## Cs₂NNbO₂ (Pnma, no. 62)
the Bethe-Salpeter equation (on r2SCAN's bands) results
Bethe-Salpeter binding energy E_b of the first singlet exciton: 0.963 eV
first bright exciton energy above S_1: 1 meV
energy spacing from the lowest singlet exciton (S_1) to the first nondark one: 1 meV
total oscillator strength of the first bright excitonic transition: 2.34 per nm³
oscillator strength of the first bright exciton along its strongest polarization direction: 7.0 per nm³
E(S_1) − E(T_1): 139.2 meV

## dolomite-type B₂BaO₆Ti
r2SCAN+U results
formation energy per atom: -3.1 eV atom⁻¹

## AgO₄VZn (I4̄, no. 82)
G0W0 with the Bethe-Salpeter equation (from r2SCAN) results
G0W0-BSE energy of the first direct exciton: 3.39 eV
calculated excitonic binding energy entering the optical bandgap: 0.95 eV

## AlLa₃S₆ (Pnn2, no. 34)
r2SCAN, for one domain at 0 K results
abs(d_33): 35.5 pC/N

## FeVO3 (R-3)
r2SCAN+U results
ρ: 5.07 g/cm^3
decomposition energy (negative if stable): -1 meV per atom

## chalcopyrite CdSnAs2 (I-42d)
DFT (r2SCAN) results
formation energy per atom: -0.2 eV atom⁻¹
measured: formation enthalpy -60.7 kJ/mol

## AgCuF3 (P-1)
DFT (r2SCAN) results
formation energy per atom: -1.6 eV atom⁻¹

## delafossite CuFeO₂ (R3̄m, no. 166)
r2SCAN+U results
spontaneous magnetization: 0.00 T
energy gain of the FM state over the most stable alternative spin configuration: -10 meV per magnetic atom
measured: saturation moment per atom 1.25 μB (delafossite, rhombohedral, powder, in a saturating field, 8 K, pulsed-field magnetization)

## As₂ClO₄Y (P2/c, no. 13)
DFT (r2SCAN) results
ε_inf: 4.64

## AcMn₄Sn₂ (P4₂/mnm, no. 136)
DFT (r2SCAN) results
cell volume per atom: 22 Å³/atom

## CuTe2Cl (P21/c)
r2SCAN+rVV10 results
maximum eigenvalue of the hole effective-mass tensor: 3.45 m_0
vertical energy spacing from the valence band edge to the next band below: 0.11 eV
smallest splitting between the lowest and next conduction bands near the conduction band minimum: 0.34 eV
minimum VB1–VB2 splitting over states near the VBM: 0.00 eV
avg. intralayer hole eff. mass: 1.45 m_0

## Ba3Te2O9 (P63/mmc)
DFT (r2SCAN) results
formation energy per atom: -2.2 eV atom⁻¹